Computed values

* HfPtSi in Pnma: PBEsol lowest optical phonon at the zone centre (negative if imaginary) 77.17 cm⁻¹, mean linear thermal expansion coefficient at 300 K 7.612 10⁻⁶/K, mean Grüneisen parameter at 300 K 2.002, heat capacity at constant pressure at 300 K 68.94 J/(mol K), entropy at 298.15 K 94.20 J/(mol K)
* Ca2Si in Fm-3m: PBEsol lowest optical phonon at the zone centre (negative if imaginary) 192.7 cm⁻¹, mean linear thermal expansion coefficient at 300 K 13.50 10⁻⁶/K, mean Grüneisen parameter at 300 K 1.208, heat capacity at constant pressure at 300 K 71.37 J/(mol K), entropy at 298.15 K 95.58 J/(mol K)
* WSi in P-6m2: PET-OMAD-S (machine-learned potential) lowest optical phonon at the zone centre (negative if imaginary) 350.4 cm⁻¹, mean linear thermal expansion coefficient at 300 K 10.83 10⁻⁶/K, thermal expansion coefficient across the c axis at 300 K 23.19 10⁻⁶/K, thermal expansion coefficient along the c axis at 300 K -13.89 10⁻⁶/K, mean Grüneisen parameter at 300 K 2.676, heat capacity at constant pressure at 300 K 44.68 J/(mol K)
* PtCu2 in Immm: PBEsol lowest optical phonon at the zone centre (negative if imaginary) 131.0 cm⁻¹, mean linear thermal expansion coefficient at 300 K 11.29 10⁻⁶/K, mean Grüneisen parameter at 300 K 2.182, heat capacity at constant pressure at 300 K 73.65 J/(mol K), entropy at 298.15 K 104.97 J/(mol K)
* 2H-copper indium oxide (CuInO2) in P63/mmc: PBEsol lowest optical phonon at the zone centre (negative if imaginary) 36.91 cm⁻¹, mean linear thermal expansion coefficient at 300 K 3.704 10⁻⁶/K, thermal expansion coefficient across the c axis at 300 K 4.519 10⁻⁶/K, thermal expansion coefficient along the c axis at 300 K 2.075 10⁻⁶/K, mean Grüneisen parameter at 300 K 0.572, heat capacity at constant pressure at 300 K 80.88 J/(mol K)
* gamma-TiCu: PET-OMAD-S (machine-learned potential) lowest optical phonon at the zone centre (negative if imaginary) 176.2 cm⁻¹, mean linear thermal expansion coefficient at 300 K 11.12 10⁻⁶/K, mean Grüneisen parameter at 300 K 1.597, heat capacity at constant pressure at 300 K 46.94 J/(mol K), entropy at 298.15 K 59.38 J/(mol K)
* Co2HfSi2 in I4/mmm: PBEsol lowest optical phonon at the zone centre (negative if imaginary) 142.8 cm⁻¹, mean linear thermal expansion coefficient at 300 K 7.600 10⁻⁶/K, mean Grüneisen parameter at 300 K 1.710, heat capacity at constant pressure at 300 K 108.85 J/(mol K), entropy at 298.15 K 122.00 J/(mol K)
* xenotime YPO4 in I41/amd: PET-OMAD-S (machine-learned potential) lowest optical phonon at the zone centre (negative if imaginary) 110.0 cm⁻¹, mean linear thermal expansion coefficient at 300 K 4.645 10⁻⁶/K, thermal expansion coefficient across the c axis at 300 K 4.215 10⁻⁶/K, thermal expansion coefficient along the c axis at 300 K 5.505 10⁻⁶/K, mean Grüneisen parameter at 300 K 0.822, heat capacity at constant pressure at 300 K 101.22 J/(mol K) [expt.: linear thermal expansion coefficient = 6.2 10⁻⁶/K (zircon, 293 to 1273 K, dilatometer), linear thermal expansion coefficient = 5.9 10⁻⁶/K (zircon, along c, 293 to 793 K, high-temperature XRD), heat capacity = 99.24 J/(mol K) (298.15 K, experimental value quoted from Gavrichev et al. 2010)]
* Al3PAs2 in I-4m2: PBEsol lowest optical phonon at the zone centre (negative if imaginary) 88.47 cm⁻¹, mean electronic relative permittivity 9.150, mean linear thermal expansion coefficient at 300 K 3.568 10⁻⁶/K, mean Grüneisen parameter at 300 K 0.505, heat capacity at constant pressure at 300 K 129.96 J/(mol K), entropy at 298.15 K 153.24 J/(mol K)
* L12 TaCo3 in Pm-3m: PBEsol lowest optical phonon at the zone centre (negative if imaginary) 172.1 cm⁻¹, mean linear thermal expansion coefficient at 300 K 7.880 10⁻⁶/K, mean Grüneisen parameter at 300 K 1.904, heat capacity at constant pressure at 300 K 95.80 J/(mol K), entropy at 298.15 K 113.00 J/(mol K)
* Ti2Cd in I4/mmm: PBEsol lowest optical phonon at the zone centre (negative if imaginary) 110.3 cm⁻¹, mean linear thermal expansion coefficient at 300 K 9.996 10⁻⁶/K, mean Grüneisen parameter at 300 K 1.381, heat capacity at constant pressure at 300 K 72.39 J/(mol K), entropy at 298.15 K 96.90 J/(mol K)
* TaTiC2 in R-3m: PBEsol lowest optical phonon at the zone centre (negative if imaginary) 191.9 cm⁻¹, mean linear thermal expansion coefficient at 300 K 5.275 10⁻⁶/K, thermal expansion coefficient across the c axis at 300 K 5.033 10⁻⁶/K, thermal expansion coefficient along the c axis at 300 K 5.758 10⁻⁶/K, mean Grüneisen parameter at 300 K 1.683, heat capacity at constant pressure at 300 K 72.12 J/(mol K)
* hcp elemental ruthenium (Ru), P = 4.5 GPa: PET-OMAD-S (machine-learned potential) lowest optical phonon at the zone centre (negative if imaginary) 211.4 cm⁻¹, mean linear thermal expansion coefficient at 300 K 5.536 10⁻⁶/K, thermal expansion coefficient across the c axis at 300 K 3.958 10⁻⁶/K, thermal expansion coefficient along the c axis at 300 K 8.691 10⁻⁶/K, mean Grüneisen parameter at 300 K 1.976, heat capacity at constant pressure at 300 K 23.07 J/(mol K) [expt.: Ru (P63/mmc) at ambient pressure: linear thermal expansion coefficient = 6.7 10⁻⁶/K (polycrystal, 273 to 373 K), heat capacity = 24.1 J/(mol K) (298.15 K, evaluated compilation); Ru (hcp, P63/mmc) at ambient pressure: linear thermal expansion coefficient = 6.7 10⁻⁶/K (in the basal plane, 300 K); Ru (hexagonal, P63/mmc) at ambient pressure: linear thermal expansion coefficient = 8.8 10⁻⁶/K (along c, 323 K)]
* NbAs in I41md, at 5 GPa: PET-OMAD-S (machine-learned potential) lowest optical phonon at the zone centre (negative if imaginary) 145.2 cm⁻¹, mean linear thermal expansion coefficient at 300 K 7.257 10⁻⁶/K, mean Grüneisen parameter at 300 K 1.680, heat capacity at constant pressure at 300 K 46.16 J/(mol K), entropy at 298.15 K 55.00 J/(mol K) [expt.: NbAs (Weyl semimetal phase, I41md) at ambient pressure: heat capacity = 46.08 J/(mol K) (single crystal, 300 K, thermal relaxation calorimetry)]
* WRu2Al in Fm-3m: PET-OMAD-S (machine-learned potential) lowest optical phonon at the zone centre (negative if imaginary) 157.5 cm⁻¹, mean linear thermal expansion coefficient at 300 K 8.258 10⁻⁶/K, mean Grüneisen parameter at 300 K 2.338, heat capacity at constant pressure at 300 K 94.04 J/(mol K), entropy at 298.15 K 124.24 J/(mol K)
* MgNi2Sn in Fm-3m: PBEsol lowest optical phonon at the zone centre (negative if imaginary) 131.8 cm⁻¹, mean linear thermal expansion coefficient at 300 K 15.37 10⁻⁶/K, mean Grüneisen parameter at 300 K 2.151, heat capacity at constant pressure at 300 K 97.64 J/(mol K), entropy at 298.15 K 133.80 J/(mol K)
* ordered In0.5Ga0.5N in P-4m2: PBEsol lowest optical phonon at the zone centre (negative if imaginary) 146.0 cm⁻¹, mean linear thermal expansion coefficient at 300 K 4.051 10⁻⁶/K, mean Grüneisen parameter at 300 K 0.817, heat capacity at constant pressure at 300 K 37.74 J/(mol K), entropy at 298.15 K 39.60 J/(mol K)
* AlB2-type titanium diboride (TiB2) in P6/mmm, P = 7.5 GPa: PET-OMAD-S (machine-learned potential) lowest optical phonon at the zone centre (negative if imaginary) 523.2 cm⁻¹, mean linear thermal expansion coefficient at 300 K 5.110 10⁻⁶/K, thermal expansion coefficient across the c axis at 300 K 2.306 10⁻⁶/K, thermal expansion coefficient along the c axis at 300 K 10.72 10⁻⁶/K, mean Grüneisen parameter at 300 K 1.413, heat capacity at constant pressure at 300 K 42.96 J/(mol K) [expt.: TiB2 (P6/mmm) at ambient pressure: linear thermal expansion coefficient = 8.1 10⁻⁶/K (298 to 1573 K), heat capacity = 45.24 J/(mol K) (303.15 K); TiB2 (hexagonal, P6/mmm) at ambient pressure: linear thermal expansion coefficient = 6.6 10⁻⁶/K (in the basal plane, 298 to 1273 K), linear thermal expansion coefficient = 8.6 10⁻⁶/K (along c, 298 to 1273 K)]
* NaAu2 in Fd-3m: PBEsol lowest optical phonon at the zone centre (negative if imaginary) 59.82 cm⁻¹, mean linear thermal expansion coefficient at 300 K 15.34 10⁻⁶/K, mean Grüneisen parameter at 300 K 1.964, heat capacity at constant pressure at 300 K 75.42 J/(mol K), entropy at 298.15 K 131.64 J/(mol K)
* ScGaPAs in R3m: PET-OMAD-S (machine-learned potential) lowest optical phonon at the zone centre (negative if imaginary) 44.85 cm⁻¹, mean linear thermal expansion coefficient at 300 K 2.505 10⁻⁶/K, mean Grüneisen parameter at 300 K 0.303, heat capacity at constant pressure at 300 K 91.44 J/(mol K), entropy at 298.15 K 128.96 J/(mol K)
* HgBeS2 in R3m: PBEsol lowest optical phonon at the zone centre (negative if imaginary) 57.32 cm⁻¹, mean linear thermal expansion coefficient at 300 K 6.480 10⁻⁶/K, thermal expansion coefficient across the c axis at 300 K 9.830 10⁻⁶/K, thermal expansion coefficient along the c axis at 300 K -0.222 10⁻⁶/K, mean Grüneisen parameter at 300 K 0.703, heat capacity at constant pressure at 300 K 86.52 J/(mol K)
* rutile-type zinc(II) fluoride (ZnF2): PBEsol lowest optical phonon at the zone centre (negative if imaginary) 58.08 cm⁻¹, mean linear thermal expansion coefficient at 300 K 6.925 10⁻⁶/K, mean Grüneisen parameter at 300 K 0.738, heat capacity at constant pressure at 300 K 65.52 J/(mol K), entropy at 298.15 K 76.56 J/(mol K) [expt.: linear thermal expansion coefficient = 9.8 10⁻⁶/K, Grüneisen parameter = 0.97, heat capacity = 65.65 J/(mol K) (298.15 K), standard entropy = 73.7 J/(mol K) (298 K)]
* antifluorite K2O in Fm-3m: PBEsol lowest optical phonon at the zone centre (negative if imaginary) 155.7 cm⁻¹, heat capacity at constant pressure at 300 K 74.22 J/(mol K), entropy at 298.15 K 103.26 J/(mol K) [expt.: heat capacity = 74.42 J/(mol K) (298 K), standard entropy = 98.3 J/(mol K) (cubic C1 type, 298 K)]
* L12 scandium trialuminide (ScAl3): PBEsol lowest optical phonon at the zone centre (negative if imaginary) 241.1 cm⁻¹, mean linear thermal expansion coefficient at 300 K 12.53 10⁻⁶/K, mean Grüneisen parameter at 300 K 1.564, heat capacity at constant pressure at 300 K 91.08 J/(mol K), entropy at 298.15 K 93.36 J/(mol K) [expt.: linear thermal expansion coefficient = 16 10⁻⁶/K (polycrystal, 298 to 1173 K, push-rod dilatometry)]